When KNaPuCl6 (Cm) (+3% biaxial strain in the (001) plane) is calculated with BEEF-vdW, the maximum spin magnetic moment on a single atom is 4.329 μ_B.

When Cs4CrSe4 (I-42m) is calculated with DFT-HSE06, the maximum spin magnetic moment on a single atom is 2.413 μ_B.

We ran r2SCAN+SOC on an atomically thin sheet of Na2UI6 (No. 148) (layer count 1) and found that its maximum spin magnetic moment on a single atom is 2.115 μ_B and its maximum absolute local orbital moment is 1.025 μ_B.

When Na2Mn3Cl8 (R-3m) (spins 120° order) is calculated with DFT-r2SCAN, the maximum spin magnetic moment on a single atom is 4.454 μ_B and the energy relative to the ferromagnetically initialized state is -1.109 meV per Mn atom.

When Ni3SeO5 (No. 146) is calculated with r2SCAN+rVV10 (remark: doubtful: the run may have ended in a false, metastable or unconverged electronic or spin state), the maximum spin magnetic moment on a single atom is 0.550 μ_B.

When Ca4In8O15N (P1) is calculated with DFT-PBEsol, the maximum spin magnetic moment on a single atom is 0.588 μ_B.

When MnC18N5H16O4 (P-1) is calculated with RS-DDH, the maximum spin magnetic moment on a single atom is 3.441 μ_B.

When LiCrS2 (P-3m1) is measured, the ordered moment is 2.26 μB (powder, for Cr, neutron diffraction). We ran WC on LiCrS2 (P-3m1) (remark: not the ground state) and found that its maximum spin magnetic moment on a single atom is 2.690 μ_B, its E_MAE (easy axis > 0) is -0.004 meV per atom, its volumetric magnetocrystalline anisotropy Kmc (positive for easy axis, negative for easy plane) is -0.045 MJ/m³ and its orbital contribution to the magnetic moment of the most magnetic element is -0.025 μ_B.